DFT results

| crystal | symmetry | system | lab value | theory | remark | result |
|---|---|---|---|---|---|---|
| ordered ZnSe0.75S0.25 | R3m, rhombohedral | hole carriers | - | r²SCAN + spin-orbit coupling | - | thermopower at 600 K for a doping level of 1e+18 cm⁻³ 566 μV/K; thermopower at 600 K for a doping level of 1e+19 cm⁻³ 371 μV/K; thermopower at 600 K for a doping level of 1e+20 cm⁻³ 194 μV/K |
| Pr3SiN3Se2 | R-3, rhombohedral | - | volume = 19.86 Å³/atom (diffraction) | r²SCAN | - | atomic volume 20.6 Å3/atom |
| Ca(ClO2)2 | Ccce, orthorhombic | - | - | r²SCAN+rVV10 | - | Pugh's ratio B/G 1.44; longitudinal sound velocity v_L 4.98 km/s; v_t 2.99 km/s; average sound speed v_avg 3.31 km/s; Debye temperature 408 K; amorphous limit of the lattice thermal conductivity 1.0 W m-1 K-1 |
| CaYAu4 | Amm2, orthorhombic | - | - | r²SCAN | - | EFG V_zz (Ca) 0.67 ×10²¹ V/m²; EFG asymmetry (Ca) 0.03; magnitude of the Ca quadrupole coupling constant 0.656 MHz; highest zero-field quadrupole resonance frequency of the Ca nuclei 0.141 MHz; EFG V_zz (Y) 1.07 ×10²¹ V/m²; EFG asymmetry (Y) 0.93 |
| Ba2LaZn2TaO8 | P4/mmm | - | - | r²SCAN | - | magnitude of the La quadrupole coupling constant 23.3 MHz; highest zero-field quadrupole resonance frequency of the La nuclei 4.98 MHz; EFG V_zz (Zn) 9.08 ×10²¹ V/m²; EFG asymmetry (Zn) 0.00; magnitude of the Zn quadrupole coupling constant 26.8 MHz; highest zero-field quadrupole resonance frequency of the Zn nuclei 8.04 MHz |
| Ba2Zn4BiP3 | C222, orthorhombic | - | - | HSE06 | - | density of states N(E) averaged over approximately E_F ± 0.4 eV 0.269 states/eV per atom |
| Hf4SiC2 | Cmcm | - | - | r²SCAN | - | electron population outside the atomic regions per formula unit 0.03 |
| Cs2PaSI5 | I4mm | - | - | r²SCAN+rVV10 shifted to the HSE06 gap | - | ordinary-ray index of refraction at a wavelength of 589 nm 2.11; RI at 589 nm (along c) 2.14 |
| C6H8ClNO3 | P2_1/c, monoclinic | - | - | r²SCAN+rVV10 shifted to the HSE06 gap | - | refractive index n at 48° from [100] (λ = 589 nm) 1.67; index of refraction for b-polarized light (589 nm) 1.69; principal refractive index at 589 nm (axis inclined 28° to c) 1.85 |
| chalcopyrite BeSiAs2 | - | beryllium-on-silicon antisite, at the chemical potential limit most favorable to the defect | - | r²SCAN with HSE06 band edges | further charges may be stable | formation energy at the VBM for charge state 0 1.18 eV; formation energy at the VBM for charge state -1 1.42 eV; formation energy at the VBM for charge state -2 1.94 eV |
| BaAuAgGe2 | I-4m2, tetragonal | - | - | r²SCAN | - | ΔH_f -0.45 eV per atom |
| 33R-SiC | R3m, rhombohedral | at a temperature of 600 K | - | r²SCAN | - | force from third-order IFCs as % of that from second-order IFCs at classical thermal displacements 14; percentage contribution of four-phonon processes to the scattering of heat-carrying phonons 3; coherence contribution to lattice thermal conductivity in percent 2 |